First-principles data

DFT-PBEsol gives CuBOSe in #9 (remark: doubtful) a direction-averaged optical dielectric constant of 8.655 and a n∞ (orientational average) of 2.942.
DFT (LDA) gives Ruddlesden-Popper strontium orthotitanate in #139 a direction-averaged optical dielectric constant of 5.034, a n∞ (orientational average) of 2.244 and a linear birefringence (e-ray index minus o-ray index) of -0.075. Experimentally, it has an electronic permittivity of 4.5 (powder, infrared reflectivity fit).
DFT-PBEsol gives Zn2SbBr in P-4m2 (remark: doubtful) a direction-averaged optical dielectric constant of 8.905 and a n∞ (orientational average) of 2.984.
DFT-PBEsol predicts that SrCa2Te3 in #71 has a direction-averaged optical dielectric constant of 6.643 and a n∞ (orientational average) of 2.577.
DFT-PBEsol gives SrCaGe2TeS3 in Pm (remark: doubtful) a direction-averaged optical dielectric constant of 9.309 and a n∞ (orientational average) of 3.051.
DFT-PBEsol predicts that KMg4Sb3 in #123 (remark: doubtful) has a direction-averaged optical dielectric constant of 9.754, an average lattice thermal conductivity at 300 K of 1.279 W/m·K, a lattice contribution to the thermal conductivity normal to the c axis at 300 K of 1.745 W/m·K, a κL,c(300 K) of 0.347 W/m·K, a lattice thermal conductivity (κxx + κyy + κzz)/3 at 300 K with one isotope per element of 1.328 W/m·K and a n∞ (orientational average) of 3.123.
DFT-PBEsol gives Ba2Ca2SiGeO8 in #6 a direction-averaged optical dielectric constant of 3.361 and a n∞ (orientational average) of 1.833.
EV93 predicts that KRbMg3GeP4 in #3 has a direction-averaged optical dielectric constant of 5.793 and a n∞ (orientational average) of 2.407.
DFT-PBEsol predicts that CaAl2SiGeO8 in #143 has a direction-averaged optical dielectric constant of 2.794, a n∞ (orientational average) of 1.671 and a linear birefringence (e-ray index minus o-ray index) of 0.001. Measurements on CaAl2SiGeO8 (phase not stated) find a refractive index of 1.615 (at 589 nm, greatest principal value).
DFT (LDA) predicts that SrZnPtO4 in #10 has a direction-averaged optical dielectric constant of 4.803 and a n∞ (orientational average) of 2.192.
DFT-PBEsol predicts that CsK2Ag3C6 in C2/m (remark: doubtful: it relaxed to a cell whose proportions differ from the given one's by over 8%) has a direction-averaged optical dielectric constant of 3.433 and a n∞ (orientational average) of 1.853.